DFT results

r²SCAN predicts that Zn4FeSe5 (R3m, rhombohedral) has a volume of 22.7 Å³/atom.
r²SCAN gives ScIr3B (Pm-3m, cubic) a volume of 14.0 Å³/atom. Experimentally, it has a volume of 12.79 Å³/atom (diffraction).
AM05 gives Zr3N2 (R-3m, rhombohedral) (at p = 4.5 GPa) a volume of 13.9 Å³/atom.
r²SCAN predicts that PrOs2P2 (P3221, trigonal) has a volume of 18.1 Å³/atom.
SevenNet-0+D3(BJ) (machine-learned potential) predicts that CTe2 (R-3m) (remark: doubtful: it relaxed to a cell whose proportions differ from the given one's by over 8%) has a volume of 39.2 Å³/atom.
PET-OMat-S (machine-learned potential) predicts that AgCuCdSiSe4 (I-4, tetragonal) has a volume of 24.7 Å³/atom.
rev-vdW-DF2 predicts that PAt3 (R-3, rhombohedral) has a volume of 37.6 Å³/atom.
r2SCAN+rVV10 gives MgGaSiAs3 (C2221, orthorhombic) a volume of 23.0 Å³/atom.